Calculated properties

formula	space group	system	functional	remark	result	measured
MgRhIn4	#140	-	r²SCAN	-	bulk modulus 71 GPa	-
ordered Rb0.5K0.5LiTe	#99	-	PBEsol	without LO-TO splitting	highest phonon wavenumber at q = 0 (without LO–TO splitting) 328 1/cm	-
Ho5Pt4	Pnma	(010) surface	r²SCAN	-	surface energy γ 1.07 J/m2	-
ε-InSe	P-6m2	at 2 GPa	r2SCAN+D3(BJ)	-	lowest zone-centre optic mode frequency (negative when imaginary) 25.23 1/cm; lattice thermal conductivity at room temperature, averaged over x, y and z 6.963 W/(m·K); κL (⊥ c, 300 K) 9.155 W/(m·K); c-axis lattice thermal conductivity at room temperature 2.577 W/(m·K); directionally averaged lattice thermal conductivity at room temperature without isotope scattering 7.102 W/(m·K)	InSe (R3m) at ambient pressure: thermal conductivity = 0.76 W/(m K) (along c, 295 K, time-domain thermoreflectance); InSe (γ, R3m) at ambient pressure: thermal conductivity = 0.76 W/(m K) (along c), thermal conductivity = 10.42 W/(m K) (in the basal plane)